Computed values

SrSn3 (space group P4mm) was studied in r2SCAN, where its density equals 6.13 g/cm³, its energy above competing phases equals 53 meV/atom, its cohesive energy equals 3.29 eV/atom and its states at Fermi level equals 0.25 per eV per atom.
Hg3In2Te4 (space group C2/c, #15) was studied in HSE06, where its calculated least direct gap equals 1.01 eV.
Within PBEsol, C15 ZrMo2 ((001) biaxial strain, ε = +1.2%) is found to have a density of states within about 0.2 eV of the Fermi level of 0.553 states/eV per atom, a Drude plasma energy (mean over directions) of 5.071 eV, a Drude plasma energy (in the basal plane) of 5.105 eV, a Drude plasma energy (along c) of 5.002 eV, a resistivity times mean free path, ρλ (mean over directions) of 11.58 10⁻¹⁶ Ω m² and a resistivity times mean free path, ρλ (in the basal plane) of 11.47 10⁻¹⁶ Ω m².
Within r2SCAN, La2ZnNiO6 (space group R-3, #148) is found to have a calculated least direct gap of 1.49 eV.
fcc Sr was studied in PBEsol, where its density equals 2.802 g/cm³, its mean distance to the nearest neighbour equals 4.188 Å, its lattice constant a equals 5.922 Å and its mean distance from the Sr site to its 12 nearest neighbours equals 4.188 Å. Experimentally, it has a density of 2.6 g/cm³ (α (fcc)) and a = 6.08 Å (fcc).
Within r²SCAN+U, K2Fe3O6 (space group C2/m) is found to have a density of 3.90 g/cm³ and an energy above competing phases of 77 meV/atom.
Within HSE (33% exact exchange) with PBEsol spin-orbit shift, GaSb doped to 10^19 cm⁻³ with beryllium and grown at 500 °C with the anion chemical potential a fraction 0.6 of the way from the anion-poor to the anion-rich limit is found to have an acceptor level of 0.0107 eV.
In (space group I4/mmm) (+1.5% biaxial strain in the (110) plane) was studied in PBE, where its density of states within about 0.2 eV of the Fermi level equals 0.424 states/eV per atom, its mean Fermi velocity equals 15.51 10⁵ m/s, its Drude plasma energy (mean over directions) equals 10.57 eV, its resistivity times mean free path, ρλ (mean over directions) equals 7.212 10⁻¹⁶ Ω m² and its mean in-plane stress, positive in tension equals 0.162 GPa. Measurements on unstrained In (I4/mmm) find a plasma energy of 10.9 eV (unrestricted Drude plus two-Lorentz fit).
Within PBEsol, Ag2CoF5 (space group C2/c, #15) is found to have a volume of 12.8 Å³/atom.
Within r²SCAN+rVV10, ordered NaSn0.5Ge0.5Br3 (space group R3, #146) is found to have a formation energy of -1.11 eV/atom.
Within HSE06, Li2WO4 (space group Fmm2, #42) is found to have a volume of 10.7 Å³/atom. As measured, Li2WO4 (C2/c) has a volume of 10.36 Å³/atom (diffraction).
CaPd2Sn2 (space group P-4m2, #115) (wavelength: 633, thickness: 10) was studied in PBEsol, where its least plasma energy over polarisations equals 3.89 eV, its reflectance at 633 nm equals 72 %, its plasmonic quality −ε1/ε2 at 633 nm equals 1.37, its lightness L* equals 84, its redness a* equals -3 and its yellowness b* equals 26.